First-principles data

Compound	Space group	System	Theory	Remark	Result	experiment
rhombohedral Ru3YTe3O18	#155	double counting: following, bands: pbesol, kelvin: 600	PBEsol+DMFT at 600 K	-	smaller of the magnetic-ion shares of the valence and conduction band edge states in DMFT, taken as 0 when no gap exists or a wide band sets it 46 %	-
monoclinic FrPN2	#15	-	DFT-r2SCAN	-	average Bader volume of Fr 40.1 Å³; average Bader volume of P 3.9 Å³; average Bader volume of N 19.6 Å³	-
tetragonal Ni9Ti2As	#123	-	DFT-r2SCAN	-	titanium 3d occupation number per atom 2.9; DOS-weighted average of E − EF over occupied Ti 3d states -3.05 eV; nickel 3d occupation number per atom 8.9; DOS-weighted average of E − EF over occupied Ni 3d states -2.31 eV; arsenic 4s occupation number per atom 1.7; DOS-weighted average of E − EF over occupied As 4s states -12.78 eV	-
CsTlMn2Cl6	C2/c	-	r²SCAN+U+rVV10	-	MFA critical temperature Tc 56 K; ΘCW -59 K	-
tetragonal CoFeNb10	#139	-	DFT-PBEsol	-	average volume per atom 16.3 A^3/atom	-
monoclinic BiSn2Pd8	#12	+1.6% uniaxial deformation along [100], cell otherwise fixed	DFT-HSE06	-	average DOS within approximately ±0.4 eV of the Fermi level 0.330 states/eV per atom; strain energy Es 1.897 meV per atom; uniaxial stress (tension positive) 2.298 GPa	-
orthorhombic MoZn3N4	#31	-3% equibiaxial strain in (001)	DFT-r2SCAN	-	lowest zone-center optical phonon frequency (negative if imaginary) 107.0 1/cm; one-third of the trace of the high-frequency dielectric tensor 7.140; mean long-wavelength refractive index 2.672	-
Sn0.31Zn0.3Mg0.24Ga0.15O1.385 glass	-	-	r²SCAN+rVV10	a learned potential made the glass	mean Born effective charge of gallium 2.89 e; mean Born effective charge of magnesium 2.09 e; mean Born effective charge of oxygen -2.00 e; mean Born effective charge of tin 3.89 e; mean Born effective charge of zinc 2.11 e	-
Ac3Al2MoO9	P-3m1	-	DFT-HSE06	-	theoretical smallest direct band-gap energy Eg,dir 2.96 eV	-
Sn0.875Rh0.125S	#62	random solid solution	r²SCAN+rVV10	The cell didn't keep the structure that is given, since its atoms moved up to 1.4 Å from their sites, so its values are those of a distorted form	average volume per atom 23.8 A^3/atom	-
orthorhombic nickel nitrate (Ni(NO3)2)	#31	-	r²SCAN+U	-	dNN(N–O) 1.22 Å; dNN(Ni–O) 1.99 Å	-
monoclinic HgAg2GeSeS3	#8	-	DFT-r2SCAN	-	wavenumber ν̃ of the most intense IR line 345 1/cm; absolute infrared intensity of the most intense band 506 km/mol; summed IR intensity ΣI_IR 2106 km/mol; ωLO,max 384 1/cm	-
berlinite-type gallium phosphate	-	S at the O position, Wyckoff position 6c at (0.13, 0.73, 0.8)	r²SCAN with HSE06 band edges	-	number of unpaired electrons in the +2 charge state 0.00; number of unpaired electrons in the +1 charge state 1; number of unpaired electrons in the 0 charge state 0.00	-
orthorhombic PtPdNi14	#38	-	DFT-r2SCAN	-	plasma energy 5.53 eV; root mean square (RMS) electron velocity on the Fermi surface 3.89 ×10⁵ m/s; product of electrical resistivity ρ and carrier mean free path λ 8.11 ×10⁻¹⁶ Ω m²; minimum unscreened plasma frequency 4.83 eV; ħω_p (max) 5.93 eV; ρλ product along the best axis 6.96 ×10⁻¹⁶ Ω m²	-
monoclinic Sn3Se5	#11	-	r²SCAN+rVV10	-	calculated density 5.83 g cm⁻³; formation energy ΔEcp relative to the most competing phases 24 meV per atom; cohesive energy Ec 3.42 eV per atom; DOS at EF 0.26 per eV per atom	-
rhombohedral magnesium indium selenide (MgIn2Se4)	#166	valence-band holes	HSE06+SOC	-	Seebeck coefficient S at T = 900 K and doping concentration 1e+18 cm⁻³ 722 μV K⁻¹; Seebeck coefficient S at T = 900 K and doping concentration 1e+19 cm⁻³ 543 μV K⁻¹; Seebeck coefficient S at T = 900 K and doping concentration 1e+20 cm⁻³ 350 μV K⁻¹; Seebeck coefficient S at T = 900 K and doping concentration 1e+21 cm⁻³ 176 μV K⁻¹	-
tetragonal Ti4KAsO2Te2	#123	-	DFT-r2SCAN	-	calculated density 5.01 g cm⁻³; formation energy ΔEcp relative to the most competing phases 43 meV per atom; cohesive energy Ec 5.00 eV per atom; DOS at EF 0.46 per eV per atom	-
tetragonal RhCr4V5	#123	-	DFT-r2SCAN	-	λ_dip (reflectance) 720 nm; dip reflectance 54 %	-
monoclinic C13H17BrO3	#4	-	r²SCAN+rVV10	-	average volume per atom 9.2 A^3/atom	-
tetragonal AgLiNi4Zr4	#128	-	DFT-r2SCAN	-	average volume per atom 16.5 A^3/atom	-
BaZn3V2O8(OH)2	R-3m	N on O's site, site 6c at 0 0 0.21	DD-RSH-CAM	By its imaginary polar vibration the perfect crystal would distort at 0 K, and these numbers are for the undistorted form	trap level Et − Ev (+1/0) 1.70 eV; trap depth Ec − Et (+1/0) 4.97 eV; trap level Et − Ev (0/-1) 2.78 eV; trap depth Ec − Et (0/-1) 3.88 eV	-
tetragonal Zn2Pt4MgGe	#123	-	DFT-r2SCAN	-	unscreened Drude plasma energy 6.57 eV; lowest principal unscreened plasma frequency 6.04 eV; lowest volume plasmon energy Ep 15.76 eV; −ε′/ε″ (633 nm) 0.23; fraction of incident sunlight absorbed by an opaque specimen 38 %; visible transmittance T_vis at a film thickness of 10 nm 33 %	-
Y3TaO7	Cmcm	-	DFT-r2SCAN	-	bulk modulus B 173 GPa	-
triclinic Ce2KBr8	#2	-	r²SCAN+U	-	ΔHf -1.96 eV per atom	-
tetragonal Co4Pd3Pt	#139	-	PBEsol+DMFT	-	largest persistent d-electron local moment in the paramagnet 1.712 μ_B; largest instantaneous d-shell moment m_inst 1.929 μ_B	-
BaYZn4	Immm	on the lattice of CaYZn4	DFT-PBEsol	-	lowest zone-center optical phonon frequency (negative if imaginary) -57.56 1/cm	-
monoclinic SnNiAs	#14	-	DFT-r2SCAN	-	ε′(633 nm) 6.3; imaginary part of the dielectric constant at a wavelength of 633 nm 35	-
monoclinic NbNa3F7	#8	-	DFT-HSE06	-	theoretical VBM–CBM gap 2.23 eV	-
triclinic C7H14ClN10O6Pr	#2	-	DFT-HSE06	4f levels left out	theoretical smallest direct band-gap energy Eg,dir 5.34 eV	-
hexagonal AuAgLa2Si2	#187	-	DFT-r2SCAN	-	average Bader volume of La 22.3 Å³; average Bader volume of Ag 23.1 Å³; average Bader volume of Au 26.6 Å³; average Bader volume of Si 23.5 Å³	-
kesterite copper zinc germanium sulfide	#82	+3% equibiaxial strain in (100)	DFT-HSE06	-	theoretical VBM–CBM gap 1.85 eV	unstrained Cu2ZnGeS4 (I-4): band gap = 2.11 eV (10 K, optical transmission)
tetragonal manganese gallium selenide (MnGa2Se4)	#82	under uniaxial strain of +0.5% in the [001] direction	DFT-HSE06	-	magnetic moment per atom 0.71 Bohr magnetons per atom	-